{"formula": "tetragonal Cu2MgSnTe4", "sg": "I-42m", "xc": "GW (G0W0@r²SCAN)", "Z_VBM": 0.69, "Z_CBM": 0.73}
{"formula": "V2Fe3Ge2", "sg": "R3m", "xc": "GW (G0W0@r²SCAN)", "Z_VBM": 0.69, "Z_CBM": 0.69}
{"formula": "rhombohedral ordered LiTa0.75Nb0.25O3", "sg": "R3", "experimental value": "LiTa0.75Nb0.25O3 (alloy, R3c): band gap = 4.18 eV (diffuse reflectance)", "xc": "GW (G0W0@r²SCAN)", "Z_VBM": 0.76, "Z_CBM": 0.80, "computed band gap in the presence of spin-orbit coupling [eV]": 5.55}
{"formula": "LiLa2TaO6", "sg": "P21/c", "xc": "GW (G0W0@r²SCAN)", "Z_VBM": 0.77, "Z_CBM": 0.81}
{"formula": "weberite-type La3TaO7", "sg": "Cmcm", "xc": "GW (G0W0@r²SCAN)", "Z_VBM": 0.76, "Z_CBM": 0.80}
{"formula": "rhombohedral CuCrS2", "sg": "R3m", "xc": "GW (G0W0@r²SCAN)", "Z_VBM": 0.71, "Z_CBM": 0.69}
{"formula": "tetragonal Ag2CuPS4", "sg": "I-4", "xc": "GW (G0W0@r²SCAN)", "Z_VBM": 0.73, "Z_CBM": 0.79}
{"formula": "tetragonal AgCu2PSe4", "sg": "I-42m", "xc": "GW (G0W0@r²SCAN)", "Z_VBM": 0.70, "Z_CBM": 0.75}
{"formula": "tetragonal Cu2MgSnSe4", "sg": "P-42m", "xc": "GW (G0W0@HSE06)", "Z_VBM": 0.73, "Z_CBM": 0.77}